Calculated properties

CuNi (#187), 1:1 superlattice; DFT-PBEsol; density 9.402 g/cm³; mean distance to the nearest neighbour 2.467 Å; lattice constant a 2.467 Å; lattice constant c 4.097 Å; mean distance from Ni to its 12 nearest neighbours 2.481 Å; mean distance from Cu to its 12 nearest neighbours 2.481 Å
K3GaP2 (#15); DFT-HSE06; volume 37.5 Å³ per atom
B1 calcium polonide; DFT-HSE06; lattice constant a 6.539 Å; density 5.917 g/cm³; mean distance to the nearest neighbour 3.269 Å; mean distance from Po to its 6 nearest neighbours 3.269 Å; vs observed: a = 6.514 Å (295 K), density = 6.04 g/cm³ (halite type)
Bi2S2BrI (Pmm2); rVV10 (remark: doubtful: it relaxed to a cell whose proportions differ from the given one's by over 8%; without LO-TO splitting); highest zone-center phonon 202 cm⁻¹
ScCo5P2 (#71); r2SCAN + spin-orbit coupling; orbital moments (spins along a, Sc) -0.004 μB; orbital moments (spins along c, Sc) -0.003 μB
BiPtSe (P213); DFT-r2SCAN; density 11.66 g/cm³; energy above competing phases -22 meV/atom; cohesive energy 3.89 eV/atom; states at Fermi level 0.47 per eV per atom
InGaTe (P3m1), +2% uniaxial strain along [0001], other dimensions held; DFT-PBEsol; lowest optical phonon at the zone centre (negative if imaginary) 70.08 cm⁻¹
ordered YAgTe1.5S0.5 (#8); r2SCAN+rVV10; shear modulus 24.8 GPa; Young's modulus 64.3 GPa; Poisson ratio 0.30; density 6.17 g/cm³; hydrostatic bulk modulus 53.3 GPa; universal anisotropy index 0.58
ordered BaTe0.25Se0.75 (#166); N12; mean electronic relative permittivity 5.404; long-wavelength refractive index (mean over directions) 2.325; birefringence (extraordinary less ordinary index) -0.007
C3H8O6P2Zn (#14); r2SCAN+rVV10; field gradient Vzz (Zn) 2.15 ×10²¹ V/m²; field gradient's asymmetry (Zn) 0.99; quadrupole coupling size (Zn) 6.35 MHz; highest NQR line (Zn) 1.68 MHz
tetragonal AlInAs2 (112) [zincblende (110)] deposited on orthorhombic NiFe2O4 (100) [spinel (110)]; r2SCAN+rVV10 with HSE06 band edges; valence offset (film less substrate) 1.12 eV; conduction offset (film less substrate) 0.00 eV
C20H14N6PdS4 (P-1); r2SCAN+rVV10; electron density of states mass 6.5 m_e; effective density of conduction states at 300 K 4.2e+20 per cm³; distance to the next conduction band 0.89 eV; hole mass 7.5 m_e; hole density of states mass 5.1 m_e; effective density of valence states at 300 K 2.9e+20 per cm³